1. Ba2RhGa2 in C2/m: r2SCAN meta-GGA energy of formation -0.5 eV/atom
2. Sc3GaAl3N7 in R3m: rSCAN (remark: doubtful: it includes the strain energy of another functional's geometry) energy of formation -1.6 eV/atom
3. CaGeO3 perovskite in Pnma: revPBE energy of formation -2.0 eV/atom; vs measured: CaGeO3 (P-1): formation enthalpy = -1280 kJ/mol (298 K, thermochemical tables)
4. Pd2PtCd in Cmmm: r2SCAN meta-GGA energy of formation -0.3 eV/atom
5. Bi2NiGaO6 in R3: r²SCAN+U energy of formation -1.4 eV/atom
6. Ra2TcF8 in C2/m: r2SCAN meta-GGA energy of formation -3.4 eV/atom
7. B19 MoPt: WC (remark: doubtful: it includes the strain energy of another functional's geometry) energy of formation -0.3 eV/atom
8. Hf2AlSi2 in Immm: DFT (PBEsol) energy of formation -0.7 eV/atom
9. Ca4Bi3SbO14 in C2/m: SevenNet-l3i5 (machine-learned potential) energy of formation -1.8 eV/atom
10. BaTe3 in P-421m: r²SCAN+rVV10 energy of formation -1.1 eV/atom
11. ZnGa2Se2S2 in C2: SCAN+rVV10 (remark: doubtful: it includes the strain energy of another functional's geometry) energy of formation -0.8 eV/atom
12. Ca2CuO3 in Immm: r²SCAN+D3 energy of formation -2.5 eV/atom